Computed values

formula, symmetry, expt., method, result
LaY3Mo4O14, P-1, -, r2SCAN+U, band gap pressure coefficient -9.2 meV/GPa; computed volume deformation potential of the band gap aV 1.77 eV; computed aV (lowest direct gap) 1.29 eV; volume scaling exponent of the magnetic moment 0.16; inverse volume compressibility 192 GPa
Y2FeCrO6, P2_1/c, -, r2SCAN+U, band gap pressure coefficient -3.5 meV/GPa; computed volume deformation potential of the band gap aV 0.70 eV; computed aV (lowest direct gap) 1.46 eV; volume scaling exponent of the magnetic moment 0.20; inverse volume compressibility 199 GPa
Ba3Sr2CaTe6, C2/m, -, r2SCAN+rVV10, band gap pressure coefficient -66.8 meV/GPa; computed volume deformation potential of the band gap aV 2.34 eV; computed aV (lowest direct gap) 2.14 eV; inverse volume compressibility 35.0 GPa
C4H14Br2N2, P2_1/c, -, r2SCAN+rVV10, band gap pressure coefficient 158 meV/GPa; computed volume deformation potential of the band gap aV -2.42 eV; computed aV (lowest direct gap) -2.68 eV; inverse volume compressibility 15.3 GPa
SrNi(CO3)2, R-3, -, r2SCAN+U, band gap pressure coefficient 23.7 meV/GPa; computed volume deformation potential of the band gap aV -2.20 eV; computed aV (lowest direct gap) -2.26 eV; volume scaling exponent of the magnetic moment 0.00; inverse volume compressibility 93.2 GPa
InTaO4, Cmmm, "InTaO4 (P2/c): bulk modulus = 179 GPa (powder, X-ray diffraction under pressure)", DFT (r2SCAN), band gap pressure coefficient 13.1 meV/GPa; computed volume deformation potential of the band gap aV -2.46 eV; computed aV (lowest direct gap) -2.46 eV; inverse volume compressibility 188 GPa
Sr2ScAsO6, Fm-3m, -, DFT (r2SCAN), band gap pressure coefficient 52.1 meV/GPa; computed volume deformation potential of the band gap aV -8.99 eV; computed aV (lowest direct gap) -9.14 eV; inverse volume compressibility 172 GPa
Ni2V2O7 (nickel pyrovanadate), C2/m, -, r2SCAN+U, band gap pressure coefficient -17.1 meV/GPa; computed volume deformation potential of the band gap aV 2.26 eV; computed aV (lowest direct gap) 2.18 eV; volume scaling exponent of the magnetic moment 0.05; inverse volume compressibility 133 GPa
Cs2CdSnTe4, I-42m, -, r2SCAN+rVV10, band gap pressure coefficient -97.4 meV/GPa; computed volume deformation potential of the band gap aV 1.82 eV; computed aV (lowest direct gap) 0.43 eV; inverse volume compressibility 18.7 GPa
AuOF, R-3, -, DFT (r2SCAN), band gap pressure coefficient 64.9 meV/GPa; computed volume deformation potential of the band gap aV -2.31 eV; computed aV (lowest direct gap) -1.84 eV; inverse volume compressibility 35.6 GPa
Li4BeN2, R-3m, -, DFT (r2SCAN), band gap pressure coefficient -3.3 meV/GPa; computed volume deformation potential of the band gap aV 0.24 eV; computed aV (lowest direct gap) -4.04 eV; inverse volume compressibility 71.8 GPa
GaTiSbO6, P4_2nm, -, DFT (r2SCAN), band gap pressure coefficient 9.0 meV/GPa; computed volume deformation potential of the band gap aV -1.96 eV; computed aV (lowest direct gap) -1.96 eV; inverse volume compressibility 218 GPa
C26H48Cl2P2Pd, P1, -, r2SCAN+rVV10, band gap pressure coefficient 36.9 meV/GPa; computed volume deformation potential of the band gap aV -0.45 eV; computed aV (lowest direct gap) -0.71 eV; inverse volume compressibility 12.3 GPa
Cu2CdSiTeS3, Cm, -, DFT (r2SCAN), band gap pressure coefficient 45.4 meV/GPa; computed volume deformation potential of the band gap aV -3.24 eV; computed aV (lowest direct gap) -3.22 eV; inverse volume compressibility 71.4 GPa
Ba3Al2Te6, C2/c, -, r2SCAN+rVV10, band gap pressure coefficient -81.0 meV/GPa; computed volume deformation potential of the band gap aV 2.06 eV; computed aV (lowest direct gap) 2.06 eV; inverse volume compressibility 25.4 GPa
K4Zr5O12, P-3m1, -, DFT (r2SCAN), band gap pressure coefficient -10.7 meV/GPa; computed volume deformation potential of the band gap aV 1.48 eV; computed aV (lowest direct gap) 1.48 eV; inverse volume compressibility 139 GPa
Ca3Fe2TiO8, P2_1, -, r2SCAN+U, band gap pressure coefficient -1.4 meV/GPa; computed volume deformation potential of the band gap aV 0.21 eV; computed aV (lowest direct gap) 0.21 eV; volume scaling exponent of the magnetic moment 0.05; inverse volume compressibility 152 GPa
CaVSb2O8, Cmmm, -, r2SCAN+U, band gap pressure coefficient 3.9 meV/GPa; computed volume deformation potential of the band gap aV -0.67 eV; computed aV (lowest direct gap) -1.18 eV; volume scaling exponent of the magnetic moment 0.30; inverse volume compressibility 172 GPa
Na2Sb2(C2O4)F6, C2/c, -, DFT (r2SCAN), band gap pressure coefficient -105 meV/GPa; computed volume deformation potential of the band gap aV 2.65 eV; computed aV (lowest direct gap) 2.39 eV; inverse volume compressibility 25.2 GPa
CsRbSe3, Cmc2_1, -, r2SCAN+rVV10, band gap pressure coefficient 11.5 meV/GPa; computed volume deformation potential of the band gap aV -0.19 eV; computed aV (lowest direct gap) -0.51 eV; inverse volume compressibility 16.6 GPa
Cu2MgO4, I4_1/a, -, DFT (r2SCAN), band gap pressure coefficient 9.0 meV/GPa; computed volume deformation potential of the band gap aV -1.30 eV; computed aV (lowest direct gap) -1.95 eV; inverse volume compressibility 144 GPa
Hg5O4Br2, Ibam, -, DFT (r2SCAN), band gap pressure coefficient -14.9 meV/GPa; computed volume deformation potential of the band gap aV 0.77 eV; inverse volume compressibility 51.7 GPa
perovskite barium stannate, -, "bulk modulus = 145.8 GPa (polycrystal, 95% dense, ultrasonic pulse-echo)", DFT (r2SCAN), band gap pressure coefficient 82.1 meV/GPa; computed volume deformation potential of the band gap aV -13.0 eV; computed aV (lowest direct gap) -12.7 eV; inverse volume compressibility 159 GPa
Ba4OCl6, P63mc, -, r2SCAN+rVV10, band gap pressure coefficient 44.7 meV/GPa; computed volume deformation potential of the band gap aV -1.52 eV; computed aV (lowest direct gap) -1.75 eV; inverse volume compressibility 34.0 GPa